DFT results

formula, symmetry, case, method, remark, result, lab value
Ag2Br6Sn, R-3, at a pressure of 4 GPa, SevenNet-0+D3(BJ) (machine-learned potential), without LO-TO splitting, ω_max(Γ) 212 cm⁻¹, -
copper germanium telluride, Imm2, +1% uniaxial strain parallel to [001], PBEsol, -, computed band gap 0.00 eV, -
C12H13N3O2S, P-1, -, r²SCAN+rVV10, -, m*_DOS (electrons) 1.8 m_0; conduction-band effective DOS at 300 K 6.3e+19 per cm³; CB1–CB2 separation 0.11 eV; effective mass of holes 4.0 m_0; hole DOS effective mass 3.8 m_0; effective density of states in the valence band at 300 K 1.9e+20 per cm³, -
B3CrMn, Cmcm, non-spin-polarized, r²SCAN, -, computed band gap 0.00 eV, -
Cl8RuZn2, P-1, -, r²SCAN+rVV10 shifted to the HSE06 gap, -, long-wavelength refractive index 2.17; optical dielectric constant 4.70; real part of the complex refractive index at 589 nm 1.59; zero-frequency electronic birefringence Δn(0) 0.309; optical anisotropy Δn (589 nm) 1.929; lowest photon energy with direct absorption coefficient α_dir ≥ 1 μm⁻¹ 1.85 eV, -
ordered ZrS0.5Se0.5Te, P3m1, +1% uniaxial strain parallel to [11-20], vdW-DF3-opt2, -, average volume per atom 27.0 Å3/atom, -
Li5N4Re, Pmmn, -, r²SCANh, -, computed minimum vertical gap between the valence and conduction bands 4.04 eV; computed band gap including spin-orbit coupling 4.04 eV; density ρ 4.31 g/cm^3; E_hull (compound itself excluded from the hull) -99 meV/atom, -
HfTaSi2C4, P3m1, -, PET-OMat-S (machine-learned potential), -, lowest ω_opt(Γ) (< 0 if imaginary) 47.56 cm⁻¹, -
SbY2, I4/mmm, "Bi replacing Sb, 1-in-10 replacement", r²SCAN, -, substitution energy 0.63 eV, -
CsI4RbSr, I4mm, -, r²SCAN+rVV10, -, energy above hull (E_hull) 72 meV/atom; crystal binding energy relative to isolated atoms 3.12 eV atom⁻¹; density ρ 3.63 g/cm^3; SOC-corrected formation energy -1.765 eV atom⁻¹, -
MoNiP2, Pnma, -, r²SCAN, -, orbital-resolved DOS at E_F for Mo 4d (eV⁻¹ per Mo atom) 0.54; orbital-resolved DOS at E_F for Ni 3d (eV⁻¹ per Ni atom) 0.43; orbital-resolved DOS at E_F for P 3p (eV⁻¹ per P atom) 0.19, -
F8Ge3, P2_1/c, H interstitial, HSE06, -, (+/-) transition level above the valence band 3.35 eV; (+/-) transition level below the conduction band 2.52 eV, -
Pd4PtAu7, P-3m1, -, r²SCAN, -, "ε_1 at 633 nm -10; optical dielectric constant (imaginary part, 633 nm) 16", -
BLuPt2, P6_222, -, r²SCAN + spin-orbit coupling, "The undoped crystal's own electrons and holes change the coefficient by 10 μV/K or more up to 10²¹ per cm³ at 300 K, up to 10²¹ at 600 K and up to 10²¹ at 900 K, and the second set's often at heavier doping and lower temperature too. Those values, of which some even have their sign reversed, hang on the overlap, and on giving electrons and holes the same relaxation time. r2SCAN can close a real gap. HSE06 gives these bands no gap", relaxation-time-normalized electrical conductivity of the undoped crystal at 300 K 38 ×10¹⁸ per Ω m s; relaxation-time-normalized electrical conductivity of the undoped crystal at 600 K 42 ×10¹⁸ per Ω m s; relaxation-time-normalized electrical conductivity of the undoped crystal at 900 K 49 ×10¹⁸ per Ω m s, -
elpasolite CuF6KRb2, -, -, r²SCAN, -, formation energy from the elements -2.58 eV atom⁻¹, -
wurtzite zinc(II) sulfide, -, Cu replacing Zn, r²SCAN with HSE06 band edges, further charges may be stable, FWHM at 300 K of the luminescence from electron capture by a centre of charge 0 0.27 eV, -
lutetium tungstate, C2/c, -, r²SCAN, -, optical dielectric constant 4.01; lattice contribution to the permittivity ε_latt 7.38; index of refraction 2.00; double refraction 0.049; reflectance in the transparent region below the gap 0.112; clamped-ion polarisability 26.4 Å³ per formula unit, -
open-framework silicon (Si24), -, -0.8% uniaxial strain parallel to [001], GFN1-xTB (tight binding), -, average volume per atom 23.6 Å3/atom, "unstrained Si (Fd-3m): volume 20.02 Å³/atom (298 K, diffraction)"
Ac4Rh3, C2/m, -, r²SCAN, -, orbital-resolved DOS at E_F for Ac 6d (eV⁻¹ per Ac atom) 0.60; orbital-resolved DOS at E_F for Ac 5f (eV⁻¹ per Ac atom) 0.093; orbital-resolved DOS at E_F for Rh 4d (eV⁻¹ per Rh atom) 0.19, -
InGa3P2Bi2, Amm2, -, TPSS, doubtful: it includes the strain energy of another functional's geometry, formation energy from the elements -0.02 eV atom⁻¹, -
MgO, Fm-3m, -, r²SCAN shifted to the HSE06 gap, -, lowest photon energy with direct absorption coefficient α_dir ≥ 10 μm⁻¹ 7.06 eV; absorption coefficient at 589 nm from direct transitions 0.00 per μm; theoretical maximum power conversion efficiency of a 0.5 μm thick solar cell from direct absorption 0.0 %, -
Zn3Al2Te6, R3, holes, HSE06 + spin-orbit coupling, -, S at carrier concentration 1e+18 cm⁻³ and T = 300 K 512 μV K⁻¹; S at carrier concentration 1e+19 cm⁻³ and T = 300 K 316 μV K⁻¹; S at carrier concentration 1e+20 cm⁻³ and T = 300 K 134 μV K⁻¹; S at carrier concentration 1e+21 cm⁻³ and T = 300 K 32 μV K⁻¹, -
potassium trifluoroargentate(II), Pnma, -, r²SCAN, -, average volume per atom 16.0 Å3/atom, "volume 16.09 Å³/atom (293 K, diffraction)"
Fe2IrSi, F-43m, -, r²SCAN + spin-orbit coupling, -, silicon orbital moment m_orb for S ∥ a -0.003 μB, -